Computed values

With a hybrid's calculation of manganese's light (HSE06 ΔSCF on r2SCAN+U's structure, scaled to measurement), we obtain for Ca1 F6 Ge1 (space group R-3, rhombohedral) a Mn²⁺ emission energy of 2.43 eV.

With a hybrid's calculation of manganese's light (HSE06 ΔSCF on r2SCAN+U's structure, scaled to measurement), we obtain for C2A (space group Ima2, orthorhombic) a Mn²⁺ emission energy of 1.933 eV.